Calculated properties

Calculations on sudburyite (PdSb) (P63/mmc) with LAK yield a mean atomic volume of 22 Å³/atom. In experiments on PdSb (P63/mmc), the volume is 20.10 Å³/atom (diffraction).
Calculations on ZrOTe (P4/nmm) with r2SCAN+SOC (remark: The undoped crystal's own electrons and holes change the coefficient by 10 μV/K or more up to 10¹⁸ per cm³ at 600 K and up to 10¹⁹ at 900 K, and the second set's often at heavier doping and lower temperature too. Those values hang on the gap, and on giving electrons and holes the same relaxation time. r2SCAN usually makes a gap too narrow. HSE06 gives these bands a gap of 1.04 eV) yield an intrinsic thermopower at 600 K of 256 uV/K and an intrinsic thermopower at 900 K of 214 uV/K.
Calculations on the cubic AlAs(110)/cubic Rb₂SnCl₆(110) heterojunction with r2SCAN+rVV10 with HSE06 band edges yield a ΔE_v (AlAs relative to Rb₂SnCl₆) of 2.65 eV and a ΔE_c (AlAs relative to Rb₂SnCl₆) of 0.86 eV.
Calculations on PdPtFe₂ (P4/mmm) (biaxial ε_∥ = +1.6%, (001) plane) with DFT-HSE06 yield a lowest optical phonon frequency at Γ (imaginary shown as negative) of 117.0 cm⁻¹.
Calculations on Sr2NiWO6 (C2/m) with r2SCAN+U yield an E(VB) − E(VB−1) in the spin channel of the valence-band maximum of 0.01 eV.
Calculations on V(Al)[0] in Al₅C₃N (P6₃/mmc) (4f site at (1/3, 2/3, 0.05), Al-rich limit) with DFT-r2SCAN yield an unrelaxed defect formation energy of 6.27 eV.
With DFT-r2SCAN, we obtain for crystalline W₃Cr in contact with HfO₂, with 7 O/nm² at the interface (remark: a learned potential made the glass; this method failed its lab check) a metal gate effective work function of 4.504 eV.
With r2SCAN+rVV10, we obtain for a chemically disordered alloy of Sb₂S₁.₅Se₁.₅ (Pnma) an alloy mixing energy E_mix of 5.7 meV per atom, a regular solution parameter Ω of 0.038 eV per shared site, a mass per unit volume of 5.16 g cm⁻³ and a departure of the cell volume from Vegard's law (positive if larger) of 0.6 %.
With DFT-r2SCAN, we obtain for the (010) Y₂SiO₇C surface (P1̄) (terminated by O (out of OC), with C (out of OC) and O beneath, from the bulk band edges) a valence band maximum below the vacuum level of 7.9 eV.
Calculations on Mo(La) in non-crystalline O₀.₆La₀.₄ with DFT-HSE06 (remark: this method failed its lab check; a learned potential made the glass) yield a site-to-site spread (1σ) of the (+3/+2) transition level above the valence band maximum of 0.14 eV, a site-to-site spread (1σ) of the (+2/+1) transition level above the valence band maximum of 0.12 eV, a site-to-site spread (1σ) of the (+1/0) transition level above the valence band maximum of 0.23 eV, a site-to-site spread (1σ) of the (0/-1) transition level above the valence band maximum of 0.43 eV and a site-to-site spread (1σ) of the (+1/-1) transition level above the valence band maximum of 0.18 eV.
Calculations on Ga₄Zn₃PtLa₂ (P4̄m2) with DFT-r2SCAN yield an imaginary part of the dielectric constant due to interband transitions at 0.5 eV of 72, an imaginary part of the dielectric constant due to interband transitions at 0.75 eV of 39, an imaginary part of the dielectric constant due to interband transitions at 1 eV of 29, an imaginary part of the dielectric constant due to interband transitions at 1.25 eV of 21, an imaginary part of the dielectric constant due to interband transitions at 1.5 eV of 27 and an imaginary part of the dielectric constant due to interband transitions at 2 eV of 21.
Calculations on Zn₅Pd₄Co (P4/mmm) with DFT-r2SCAN yield a ⟨V_Bader⟩(Co) of 12.5 Å3, a ⟨V_Bader⟩(Pd) of 16.6 Å3 and a ⟨V_Bader⟩(Zn) of 11.3 Å3.
With r2SCAN+rVV10, we obtain for BiAlBa₂Sb (Pmmn) a N(E_F) of 0.30 per eV per atom.
With r2SCAN shifted to the HSE06 gap, we obtain for Sr₂K₃SbO₆ (C2/m) a n_∞ of 1.75, an electronic contribution to the dielectric constant of 3.07, a RI at 589 nm of 1.78, a birefringence Δn at long wavelengths of 0.029, a birefringence (λ = 589 nm) of 0.031 and a V-number of 36.
Calculations on the (112̄0) ScCsS₂ surface (R3m) (13.4-Å-thick slab) with r2SCAN+rVV10+SOC yield a valence band maximum below the vacuum level of 4.1 eV.
Calculations on RhK₂Rb₂O₄ (C2/m) with DFT-r2SCAN yield a mean Rh spin magnetic moment including the spin polarization it induces of 3 Bohr magnetons.
With r2SCAN+rVV10, we obtain for OsNa₃Br₈ (C222) a Fermi-level DOS projected onto Os 5d orbitals (per eV per Os atom) of 1.34 and a Fermi-level DOS projected onto Br 4p orbitals (per eV per Br atom) of 0.43.
With DFT-r2SCAN, we obtain for AlCuTeS (Cc) (remark: signs depend on the cell's orientation) an electronic EO coefficient r53^el of 1.04 pm/V, an electronic EO coefficient r42^el of -0.55 pm/V, an electronic EO coefficient r31^el of 1.04 pm/V and an electronic EO coefficient r23^el of -0.54 pm/V.
Calculations on SnZn₄Pt₃Sr₂ (P4̄m2) with DFT-r2SCAN yield a ρλ figure of merit along the worst transport axis of 46.9 ×10⁻¹⁶ Ω m².
Calculations on ScYLi₂CO₂ (R3m) with DFT-r2SCAN yield a modulus of elasticity in shear of 92 GPa and a modulus of elasticity of 221 GPa.
With r2SCAN+rVV10, we obtain for MnSe₅ (P2/m) a magnetic moment per atom of 0.0 μ_B/atom.
With DFT-r2SCAN, we obtain for GdCo2In (Pmma) a Fermi-level DOS projected onto Gd 5d orbitals (per eV per Gd atom) of 0.55, a Fermi-level DOS projected onto Gd 4f orbitals (per eV per Gd atom) of 0.020, a Fermi-level DOS projected onto Co 3d orbitals (per eV per Co atom) of 0.67, a Fermi-level DOS projected onto In 5s orbitals (per eV per In atom) of 0.028 and a Fermi-level DOS projected onto In 5p orbitals (per eV per In atom) of 0.28.
With r2SCAN+rVV10, we obtain for C₆H₆CdINO₃ (P1̄) a hole effective mass at 17° from the c* axis of 5.2 m_e, a hole effective mass along a direction 19° from [110] of 10 m_e and a hole effective mass along a direction 17° from [11̄0] of 42 m_e.
Calculations on H₈O₈P₂ (Pccn) with r2SCAN+rVV10 yield a distance to the convex hull of 39 meV per atom, a cohesion energy of 4.12 eV atom⁻¹ and a mass per unit volume of 1.93 g cm⁻³.